1. Cs3RbOCl2 in Immm: r2SCAN+rVV10 electron effective mass 0.47 m₀
2. InSbSe3 in Cmc21: r2SCAN+rVV10 energy above hull (E_hull) 22 meV/atom, cohesive energy (E_coh) 3.18 eV per atom, mass density 5.88 g/cm^3, ΔEf with SOC -0.464 eV per atom [observed: InSbSe3 (α, orthorhombic): density 6.07 g/cm³]
3. MnHf(SO4)3 in R3c: r2SCAN+U energy above hull (E_hull) 0.0 meV/atom, mass density 3.36 g/cm^3, ΔEf with SOC -2.066 eV per atom
4. ErVB4 in Pbam: r²SCAN V/N 10 Å^3/atom [observed: volume 9.90 Å³/atom (293 K, diffraction)]
5. IrSnP in P21/c, 119Sn Mössbauer spectrum: r²SCAN δ(Sn) relative to CaSnO3 or SnO2 2.15 mm/s, Sn quadrupole splitting -1.29 mm/s, Vzz(Sn) 15.4 ×10²¹ V/m², electric field gradient asymmetry η at the tin nucleus 0.25
6. W2RuPt in P4/mmm, using the W2RuNi cell parameters: r²SCAN average nearest-neighbour interatomic distance 2.700 angstrom, ⟨d⟩ from the Pt site to its 12 NNs 2.702 angstrom
7. Co2P3O10 in P-1: r2SCAN+U compression modulus 46 GPa
8. MgAg2Al2 in C2/m, +1.2% biaxial strain parallel to (001): EAM (force field) (remark: doubtful: it relaxed to a cell whose proportions differ from the given one's by over 8%) min. optical phonon freq. at Γ (imag. as negative) 14.11 cm-1
9. aluminum(III) oxide in P2/c: r²SCAN nearest-neighbour bond length d(Al–O) 1.75 angstrom
10. (101) Ir3Ge surface in I4/mcm, 8.8 Å thick layer: TM density of states N(E) averaged over approximately EF ± 0.2 eV 0.817 states/eV per atom
11. CsCl-type YSb in Pm-3m: the RPA on formation and cohesion (on r2SCAN's orbitals) RPA cohesive energy 4.44 eV per atom, ACFDT-RPA formation energy -0.94 eV per atom [observed: YSb (Fm-3m): cohesive energy 911 kJ/mol, or 4.72 eV per atom (heats of formation), formation enthalpy -249.3 kJ/mol, or -1.292 eV/atom (powder, high-temperature direct synthesis calorimetry)]
12. Mg2Pd2Zn3 in C2/m: r²SCAN Pd quadrupolar coupling constant CQ (absolute value) 58.1 MHz, highest NQR transition frequency for Pd 17.4 MHz